ordered In₀.₁₂₅Ga₀.₈₇₅N (space group Cm, No. 8)
functional: r²SCAN
shear modulus of elasticity: 102 GPa
E: 260 GPa

YB (space group Cmcm, No. 63)
functional: r2SCAN+rVV10
shear modulus of elasticity: 51.5 GPa
E: 125 GPa
Poisson's coefficient ν: 0.21
density: 4.53 g/cm3
bulk modulus: 69.2 GPa
A^U: 1.3

SrIrIn2 (space group Cmcm)
functional: r²SCAN
shear modulus of elasticity: 28 GPa
E: 73 GPa

Ti4Ni4Si7 (space group I4/mmm)
functional: r²SCAN
shear modulus of elasticity: 112 GPa
E: 279 GPa
Poisson's coefficient ν: 0.25
density: 5.39 g/cm3
bulk modulus: 184 GPa
A^U: 0.04

ordered LaMg₀.₂₅Zn₀.₇₅ (space group Pmmm, No. 47)
functional: r²SCAN
shear modulus of elasticity: 24.3 GPa
E: 61.7 GPa
Poisson's coefficient ν: 0.27
density: 5.85 g/cm3
bulk modulus: 44.5 GPa
A^U: 1.2

Mn₂AuN (space group P2₁/m, No. 11)
functional: r²SCAN
shear modulus of elasticity: 47.7 GPa
E: 127 GPa
Poisson's coefficient ν: 0.33
density: 10.2 g/cm3
bulk modulus: 128 GPa
A^U: 1.3

Ti₅Al₁₁ (space group P4mm, No. 99)
functional: r²SCAN
shear modulus of elasticity: 90.5 GPa
E: 216 GPa
Poisson's coefficient ν: 0.19
density: 3.55 g/cm3
bulk modulus: 117 GPa
A^U: 0.10

AgScSe2 (space group R3m)
functional: r²SCAN
shear modulus of elasticity: 18.4 GPa
E: 50.2 GPa
Poisson's coefficient ν: 0.37
density: 5.42 g/cm3
bulk modulus: 61.7 GPa
A^U: 2.2
measured: AgScSe2 (orthorhombic, AgErSe2 type, P212121): density 5.33 g/cm³ (X-ray density)

RuRh2Pt (space group P4/mmm)
functional: r²SCAN
shear modulus of elasticity: 159 GPa
E: 404 GPa
Poisson's coefficient ν: 0.27
density: 14.8 g/cm3
bulk modulus: 292 GPa
A^U: 0.23

ZnCr₂SnO₆ (space group R3, No. 146)
functional: r2SCAN+U
shear modulus of elasticity: 96.1 GPa
E: 250 GPa
Poisson's coefficient ν: 0.30
density: 6.08 g/cm3
bulk modulus: 204 GPa
A^U: 0.06

gupeiite (triiron silicide)
functional: r²SCAN
shear modulus of elasticity: 49 GPa
E: 136 GPa
measured: shear modulus 88 GPa (experimental value quoted from Rausch and Kayser), Young's modulus 200 GPa (polycrystal, 293 K, flexural resonance)

GeIrTe (space group Pbca, No. 61)
functional: r²SCAN
shear modulus of elasticity: 93 GPa
E: 227 GPa

Zr₃Ir₂AuAl₃ (space group P6̄2m, No. 189)
functional: r²SCAN
shear modulus of elasticity: 64.7 GPa
E: 172 GPa
Poisson's coefficient ν: 0.33
density: 9.74 g/cm3
bulk modulus: 165 GPa
A^U: 1.9

LiYbSb (space group Pnma, No. 62)
functional: r2SCAN+rVV10
shear modulus of elasticity: 34 GPa
E: 81 GPa

CaRh₆SiSb₃ (space group P6̄m2, No. 187)
functional: r²SCAN
shear modulus of elasticity: 72.0 GPa
E: 189 GPa
Poisson's coefficient ν: 0.31
density: 9.30 g/cm3
bulk modulus: 170 GPa
A^U: 0.10

MoFeNi₂ (space group I4/mmm, No. 139)
functional: r²SCAN
shear modulus of elasticity: 91.9 GPa
E: 241 GPa
Poisson's coefficient ν: 0.31
density: 9.34 g/cm3
bulk modulus: 212 GPa
A^U: 1.7